Simulation summary

Q: What does r2SCAN+rVV10 give for La8GeSe3S4 in R-3m (remark: metallic, and in good metals electrons carry most of the heat)?
A: The bulk over shear modulus is 1.85, the longitudinal sound speed is 4.75 km/s, the transverse sound speed is 2.66 km/s, the mean sound speed is 2.96 km/s, the Debye temperature is 294 K and the minimum lattice thermal conductivity is 0.62 W/(m K).

Task: estimate the r²SCAN result for Ru$_{2}$TiGa in P4/mmm (remark: metallic, and in good metals electrons carry most of the heat).
Answer: bulk over shear modulus 2.22, longitudinal sound speed 6.22 km/s, transverse sound speed 3.30 km/s, mean sound speed 3.69 km/s, Debye temperature 456 K and minimum lattice thermal conductivity 1.2 W/(m K)

Q: What does r²SCAN give for Ta$_{4}$Zn$_{5}$ in I4/mmm (remark: metallic, and in good metals electrons carry most of the heat)?
A: The bulk over shear modulus is 1.99, the longitudinal sound speed is 4.52 km/s, the transverse sound speed is 2.48 km/s, the mean sound speed is 2.76 km/s, the Debye temperature is 327 K and the minimum lattice thermal conductivity is 0.83 W/(m K).

Q: What does r2SCAN+rVV10 give for TlBiSe$_{2}$ in R$\bar{3}$m?
A: The bulk over shear modulus is 1.89, the longitudinal sound speed is 3.02 km/s, the transverse sound speed is 1.68 km/s, the mean sound speed is 1.87 km/s, the Debye temperature is 181 K and the minimum lattice thermal conductivity is 0.37 W/(m K).

Task: estimate the r²SCAN result for ScTiFe$_{4}$ in F$\bar{4}$3m (remark: metallic, and in good metals electrons carry most of the heat).
Answer: bulk over shear modulus 1.62, longitudinal sound speed 6.22 km/s, transverse sound speed 3.62 km/s, mean sound speed 4.02 km/s, Debye temperature 496 K and minimum lattice thermal conductivity 1.3 W/(m K)

Q: What does r²SCAN give for Na$_{3}$AlP$_{2}$ in Ibam?
A: The bulk over shear modulus is 1.66, the longitudinal sound speed is 5.22 km/s, the transverse sound speed is 3.02 km/s, the mean sound speed is 3.35 km/s, the Debye temperature is 355 K and the minimum lattice thermal conductivity is 0.79 W/(m K).

Q: What does r²SCAN give for Tm5S7 in C2/m (remark: metallic, and in good metals electrons carry most of the heat)?
A: The bulk over shear modulus is 1.95, the longitudinal sound speed is 4.67 km/s, the transverse sound speed is 2.58 km/s, the mean sound speed is 2.87 km/s, the Debye temperature is 307 K and the minimum lattice thermal conductivity is 0.70 W/(m K).

Task: estimate the r²SCAN result for YPd$_{6}$Sb$_{4}$ in P$\bar{6}$m2 (remark: metallic, and in good metals electrons carry most of the heat).
Answer: bulk over shear modulus 4.86, longitudinal sound speed 4.07 km/s, transverse sound speed 1.63 km/s, mean sound speed 1.85 km/s, Debye temperature 205 K and minimum lattice thermal conductivity 0.56 W/(m K)

Q: What does r2SCAN+U give for Ca$_{3}$Ni$_{2}$O$_{7}$ in Cmc2$_{1}$?
A: The bulk over shear modulus is 2.05, the longitudinal sound speed is 6.89 km/s, the transverse sound speed is 3.74 km/s, the mean sound speed is 4.18 km/s, the Debye temperature is 560 K and the minimum lattice thermal conductivity is 1.6 W/(m K).

Task: estimate the r²SCAN result for ScZrRh in Cmcm (remark: metallic, and in good metals electrons carry most of the heat).
Answer: bulk over shear modulus 2.11, longitudinal sound speed 4.99 km/s, transverse sound speed 2.69 km/s, mean sound speed 3.00 km/s, Debye temperature 335 K and minimum lattice thermal conductivity 0.81 W/(m K)

Q: What does r²SCAN give for HfTi$_{2}$Zn$_{3}$ in P4/mmm (remark: metallic, and in good metals electrons carry most of the heat)?
A: The bulk over shear modulus is 2.12, the longitudinal sound speed is 4.89 km/s, the transverse sound speed is 2.63 km/s, the mean sound speed is 2.94 km/s, the Debye temperature is 347 K and the minimum lattice thermal conductivity is 0.89 W/(m K).

Task: estimate the r²SCAN result for LaAuSn$_{2}$ in P2$_{1}$/m (remark: metallic, and in good metals electrons carry most of the heat).
Answer: bulk over shear modulus 1.96, longitudinal sound speed 3.38 km/s, transverse sound speed 1.86 km/s, mean sound speed 2.07 km/s, Debye temperature 207 K and minimum lattice thermal conductivity 0.44 W/(m K)

Q: What does r²SCAN give for CaZnSbF in P4/nmm?
A: The bulk over shear modulus is 2.69, the longitudinal sound speed is 4.05 km/s, the transverse sound speed is 2.02 km/s, the mean sound speed is 2.26 km/s, the Debye temperature is 249 K and the minimum lattice thermal conductivity is 0.61 W/(m K).

Task: estimate the r²SCAN result for ScMgRhZn in F-43m (remark: metallic, and in good metals electrons carry most of the heat).
Answer: bulk over shear modulus 2.65, longitudinal sound speed 5.10 km/s, transverse sound speed 2.56 km/s, mean sound speed 2.87 km/s, Debye temperature 335 K and minimum lattice thermal conductivity 0.88 W/(m K)

Q: What does r²SCAN give for Ba$_{3}$ScRu$_{2}$O$_{9}$ in P$\bar{3}$m1 (remark: metallic, and in good metals electrons carry most of the heat)?
A: The bulk over shear modulus is 1.68, the longitudinal sound speed is 6.70 km/s, the transverse sound speed is 3.86 km/s, the mean sound speed is 4.28 km/s, the Debye temperature is 538 K and the minimum lattice thermal conductivity is 1.4 W/(m K).

Task: estimate the r2SCAN+rVV10 result for Pb$_{9}$TiO$_{11}$ in P4.
Answer: bulk over shear modulus 1.73, longitudinal sound speed 2.57 km/s, transverse sound speed 1.47 km/s, mean sound speed 1.63 km/s, Debye temperature 185 K and minimum lattice thermal conductivity 0.44 W/(m K)

Q: What does r2SCAN+rVV10 give for ZnGa2Te3Se in P1?
A: The bulk over shear modulus is 1.64, the longitudinal sound speed is 3.58 km/s, the transverse sound speed is 2.08 km/s, the mean sound speed is 2.30 km/s, the Debye temperature is 225 K and the minimum lattice thermal conductivity is 0.46 W/(m K).

Task: estimate the r2SCAN+rVV10 result for ZrSn$_{2}$Se$_{4}$ in Pbam.
Answer: bulk over shear modulus 1.81, longitudinal sound speed 2.62 km/s, transverse sound speed 1.48 km/s, mean sound speed 1.64 km/s, Debye temperature 160 K and minimum lattice thermal conductivity 0.33 W/(m K)

Task: estimate the r2SCAN+rVV10 result for BiAsO$_{3}$ in P2$_{1}$/m.
Answer: bulk over shear modulus 1.70, longitudinal sound speed 3.01 km/s, transverse sound speed 1.73 km/s, mean sound speed 1.92 km/s, Debye temperature 226 K and minimum lattice thermal conductivity 0.56 W/(m K)

Task: estimate the r2SCAN+rVV10 result for BaIrB in P4/nmm (remark: metallic, and in good metals electrons carry most of the heat).
Answer: bulk over shear modulus 1.88, longitudinal sound speed 3.40 km/s, transverse sound speed 1.90 km/s, mean sound speed 2.11 km/s, Debye temperature 216 K and minimum lattice thermal conductivity 0.47 W/(m K)

Task: estimate the r²SCAN result for YCoIrGe$_{2}$ in I$\bar{4}$m2 (remark: metallic, and in good metals electrons carry most of the heat).
Answer: bulk over shear modulus 1.85, longitudinal sound speed 4.94 km/s, transverse sound speed 2.77 km/s, mean sound speed 3.08 km/s, Debye temperature 359 K and minimum lattice thermal conductivity 0.89 W/(m K)

Task: estimate the r²SCAN result for YMnAl in Imma (remark: metallic, and in good metals electrons carry most of the heat).
Answer: bulk over shear modulus 1.35, longitudinal sound speed 5.44 km/s, transverse sound speed 3.32 km/s, mean sound speed 3.67 km/s, Debye temperature 401 K and minimum lattice thermal conductivity 0.91 W/(m K)

Task: estimate the r²SCAN result for Y$_{4}$RuPd$_{3}$ in P4/mmm (remark: metallic, and in good metals electrons carry most of the heat).
Answer: bulk over shear modulus 2.58, longitudinal sound speed 4.47 km/s, transverse sound speed 2.26 km/s, mean sound speed 2.53 km/s, Debye temperature 274 K and minimum lattice thermal conductivity 0.66 W/(m K)

Q: What does r2SCAN+U give for FeSiO3 in Pbca?
A: The bulk over shear modulus is 1.72, the longitudinal sound speed is 6.45 km/s, the transverse sound speed is 3.69 km/s, the mean sound speed is 4.10 km/s, the Debye temperature is 549 K and the minimum lattice thermal conductivity is 1.6 W/(m K).
Experiment gives it a longitudinal speed of sound of 6.524 km/s (295 K, Voigt-Reuss-Hill average of measured elastic constants), a transverse speed of sound of 3.72 km/s (pyroxene (ferrosilite)), a mean speed of sound of 4.026 km/s (measured elastic constants) and a Debye temperature of 540 K (single crystal, from elastic constants, mean sound speed from measured single-crystal elastic constants).

Q: What does r²SCAN give for Sc$_{3}$Ni$_{2}$Ga$_{9}$ in Immm (remark: metallic, and in good metals electrons carry most of the heat)?
A: The bulk over shear modulus is 1.64, the longitudinal sound speed is 5.21 km/s, the transverse sound speed is 3.03 km/s, the mean sound speed is 3.36 km/s, the Debye temperature is 397 K and the minimum lattice thermal conductivity is 0.99 W/(m K).

Q: What does r²SCAN give for CuInF6 in R-3?
A: The bulk over shear modulus is 1.15, the longitudinal sound speed is 4.12 km/s, the transverse sound speed is 2.62 km/s, the mean sound speed is 2.88 km/s, the Debye temperature is 369 K and the minimum lattice thermal conductivity is 0.97 W/(m K).

Q: What does r²SCAN give for Ba$_{3}$CrS$_{5}$ in P6$_{3}$/mcm (remark: metallic, and in good metals electrons carry most of the heat)?
A: The bulk over shear modulus is 1.82, the longitudinal sound speed is 4.15 km/s, the transverse sound speed is 2.34 km/s, the mean sound speed is 2.60 km/s, the Debye temperature is 265 K and the minimum lattice thermal conductivity is 0.57 W/(m K).

Task: estimate the r2SCAN+rVV10 result for NH$_{4}$NaPO$_{3}$F·H$_{2}$O in Pc.
Answer: bulk over shear modulus 2.45, longitudinal sound speed 5.25 km/s, transverse sound speed 2.70 km/s, mean sound speed 3.02 km/s, Debye temperature 429 K and minimum lattice thermal conductivity 1.3 W/(m K)

Q: What does r²SCAN give for CoPdSn$_{4}$ in P4/mmm (remark: metallic, and in good metals electrons carry most of the heat)?
A: The bulk over shear modulus is 2.42, the longitudinal sound speed is 4.02 km/s, the transverse sound speed is 2.07 km/s, the mean sound speed is 2.32 km/s, the Debye temperature is 251 K and the minimum lattice thermal conductivity is 0.60 W/(m K).

Q: What does r2SCAN+U give for Zr11VO24 in P1?
A: The bulk over shear modulus is 2.33, the longitudinal sound speed is 7.52 km/s, the transverse sound speed is 3.93 km/s, the mean sound speed is 4.39 km/s, the Debye temperature is 576 K and the minimum lattice thermal conductivity is 1.7 W/(m K).

Q: What does r²SCAN give for Zr$_{3}$NiAu$_{2}$Al$_{3}$ in P$\bar{6}$2m (remark: metallic, and in good metals electrons carry most of the heat)?
A: The bulk over shear modulus is 2.07, the longitudinal sound speed is 5.33 km/s, the transverse sound speed is 2.89 km/s, the mean sound speed is 3.22 km/s, the Debye temperature is 368 K and the minimum lattice thermal conductivity is 0.91 W/(m K).

Task: estimate the r²SCAN result for BaPtIn6 in P4/mmm (remark: metallic, and in good metals electrons carry most of the heat).
Answer: bulk over shear modulus 2.17, longitudinal sound speed 3.41 km/s, transverse sound speed 1.82 km/s, mean sound speed 2.04 km/s, Debye temperature 203 K and minimum lattice thermal conductivity 0.44 W/(m K)